DFT results

We ran r²SCAN on Ni₁₄IrGa [Amm2] and found that its formation energy relative to the convex hull is 38 meV/atom, its cohesive energy (E_coh) is 4.73 eV atom⁻¹, its N(EF) is 1.14 per eV per atom, its unenhanced Sommerfeld coefficient γ is 43.0 mJ/(mol K²), its D_calc is 10.22 g/cm^3 and its formation energy with SOC is -0.034 eV atom⁻¹.

We ran r²SCAN on ordered Cr₂Ga₀.₅Al₀.₅ [P4/mmm] and found that its cohesive energy (E_coh) is 3.51 eV atom⁻¹, its N(EF) is 0.17 per eV per atom, its unenhanced Sommerfeld coefficient γ is 1.20 mJ/(mol K²) and its D_calc is 6.29 g/cm^3.

When CaInPd₂ [P4/mmm] is calculated with GGA-PBEsol, the directionally averaged linear coefficient of thermal expansion (CTE) at 300 K is 18.84 10⁻⁶/K, the heat-capacity-weighted average of the mode Grüneisen parameters at 300 K is 2.482, the isobaric heat capacity at 300 K is 101.44 J/(mol K) and the standard entropy at 298.15 K is 167.16 J/(mol K).

When Er₂Co₁₂P₇ [P6̄] is calculated with r²SCAN, the formation energy relative to the convex hull is 1 meV/atom, the N(EF) is 0.39 per eV per atom, the unenhanced Sommerfeld coefficient γ is 19.3 mJ/(mol K²), the D_calc is 8.52 g/cm^3 and the net magnetisation without the 4f contribution is 6.63 μB per formula unit.

We ran GGA-PBEsol on AgIn₂ [Fm3̄m] and found that its directionally averaged linear coefficient of thermal expansion (CTE) at 300 K is 20.75 10⁻⁶/K, its heat-capacity-weighted average of the mode Grüneisen parameters at 300 K is 2.045, its isobaric heat capacity at 300 K is 76.95 J/(mol K) and its standard entropy at 298.15 K is 141.33 J/(mol K).

Experiment gives BaRh2P2 (I4/mmm) a Sommerfeld coefficient of 9.2 mJ/(mol K²) (from 0.5 to 1.0 K, by heat capacity, on single crystals). We ran PBEsol+DMFT on BaRh₂P₂ [I4/mmm] and found that its linear specific heat coefficient γ is 9.245 mJ/(mol K²).

When NiU₃O₁₀ [P1̄] is calculated with r²SCAN+U, the CV at 50 K is 52 J/(mol K), the CV at 100 K is 134 J/(mol K), the CV at 200 K is 232 J/(mol K), the CV at 298 K is 279 J/(mol K), the CV at 600 K is 326 J/(mol K) and the CV at 1000 K is 340 J/(mol K).

When the (112̄0) surface plane of RhAl₃ [P6₃/mmc] (4.3 Å film) is calculated with PBEsol+DMFT, the linear specific heat coefficient γ is 2.408 mJ/(mol K²).

We ran PBEsol+DMFT on the (112̄0) surface plane of RuPt₂Au [R3̄m] (4.1 Å film) and found that its linear specific heat coefficient γ is 18.556 mJ/(mol K²).

When Fe₃GaN [Cmcm] is calculated with PBEsol+DMFT, the linear specific heat coefficient γ is 73.50 mJ/(mol K²).

When Sc₃NiAl₃Si₂ [P6̄2m] is calculated with PBEsol+DMFT, the linear specific heat coefficient γ is 8.721 mJ/(mol K²).

We ran r²SCAN on NiRh₄ [I4/m] and found that its formation energy relative to the convex hull is 26 meV/atom, its cohesive energy (E_coh) is 5.26 eV atom⁻¹, its N(EF) is 1.28 per eV per atom, its unenhanced Sommerfeld coefficient γ is 15.10 mJ/(mol K²) and its D_calc is 11.83 g/cm^3.

We ran r²SCAN on Na₄Mn₃US₈ [R3̄m] and found that its formation energy relative to the convex hull is 29 meV/atom, its cohesive energy (E_coh) is 4.03 eV atom⁻¹, its N(EF) is 0.15 per eV per atom, its unenhanced Sommerfeld coefficient γ is 5.8 mJ/(mol K²), its D_calc is 3.89 g/cm^3 and its formation energy with SOC is -1.347 eV atom⁻¹.

We ran r²SCAN on BaPt2Sn [Pmmn] and found that its formation energy relative to the convex hull is 46 meV/atom, its cohesive energy (E_coh) is 4.99 eV atom⁻¹, its N(EF) is 0.42 per eV per atom, its unenhanced Sommerfeld coefficient γ is 3.92 mJ/(mol K²), its D_calc is 10.34 g/cm^3 and its formation energy with SOC is -0.779 eV atom⁻¹.

When Sc6Pd7Al16 [Fm-3m] is calculated with r²SCAN, the CV at 50 K is 130 J/(mol K), the CV at 100 K is 362 J/(mol K), the CV at 200 K is 583 J/(mol K), the CV at 298 K is 652 J/(mol K), the CV at 600 K is 705 J/(mol K) and the CV at 1000 K is 716 J/(mol K).

When ZrCu₂In [Fm3̄m] (at 2 GPa) is calculated with PET-OMAD-S (machine-learned potential), the lowest zone-center optical phonon frequency (negative if imaginary) is 135.8 cm-1, the directionally averaged linear coefficient of thermal expansion (CTE) at 300 K is 13.37 10⁻⁶/K, the heat-capacity-weighted average of the mode Grüneisen parameters at 300 K is 2.044, the isobaric heat capacity at 300 K is 98.04 J/(mol K) and the standard entropy at 298.15 K is 147.56 J/(mol K).

When Cu6Sn5 with Au on 6 of 12 Cu sites and Bi on 3 of 10 Sn sites is calculated with r²SCAN, the volume change on formation from the elements is -4.14 %, the formation enthalpy is -0.0513 eV/atom and the decomposition energy (compound minus competing phases) is 0.060 eV/atom.

We ran r²SCAN on La₆Al₂CO [Fm3̄m] and found that its directionally averaged linear coefficient of thermal expansion (CTE) at 300 K is 8.211 10⁻⁶/K, its heat-capacity-weighted average of the mode Grüneisen parameters at 300 K is 1.087, its isobaric heat capacity at 300 K is 240.7 J/(mol K) and its standard entropy at 298.15 K is 391.0 J/(mol K).

We ran r²SCAN+rVV10 on a-Al₀.₇₉Zr₀.₂₁OxNy (N/(N+O) = 0.25) (remark: a learned potential made the glass) and found that its vibrational entropy S_vib at 300 K is 1.68 k_B per atom and its ZPVE is 86.5 meV/atom.

We ran r²SCAN on ordered Zr₀.₈Ti₀.₂ [Ibam] and found that its formation energy relative to the convex hull is 78 meV/atom, its cohesive energy (E_coh) is 5.41 eV atom⁻¹, its N(EF) is 1.04 per eV per atom, its unenhanced Sommerfeld coefficient γ is 2.46 mJ/(mol K²) and its D_calc is 6.19 g/cm^3.

We ran PBEsol+DMFT on SrTi₂O₄ [Cmcm] (on the lattice of CaTi2O4) and found that its linear specific heat coefficient γ is 10.150 mJ/(mol K²).

We ran r²SCAN on Nb₃Cu [P4/nmm] and found that its formation energy relative to the convex hull is 33 meV/atom, its cohesive energy (E_coh) is 5.77 eV atom⁻¹, its N(EF) is 0.83 per eV per atom, its unenhanced Sommerfeld coefficient γ is 7.88 mJ/(mol K²) and its D_calc is 8.58 g/cm^3.

We ran r²SCAN on VMo₂O₆ [P4₂/mnm] and found that its formation energy relative to the convex hull is 29 meV/atom, its cohesive energy (E_coh) is 5.93 eV atom⁻¹, its N(EF) is 0.31 per eV per atom, its unenhanced Sommerfeld coefficient γ is 6.57 mJ/(mol K²) and its D_calc is 5.89 g/cm^3.

When Y₅Ga₂Ge [I4/mcm] is calculated with r²SCAN, the formation energy relative to the convex hull is 38 meV/atom, the cohesive energy (E_coh) is 4.45 eV atom⁻¹, the N(EF) is 0.80 per eV per atom, the unenhanced Sommerfeld coefficient γ is 15.12 mJ/(mol K²) and the D_calc is 5.37 g/cm^3.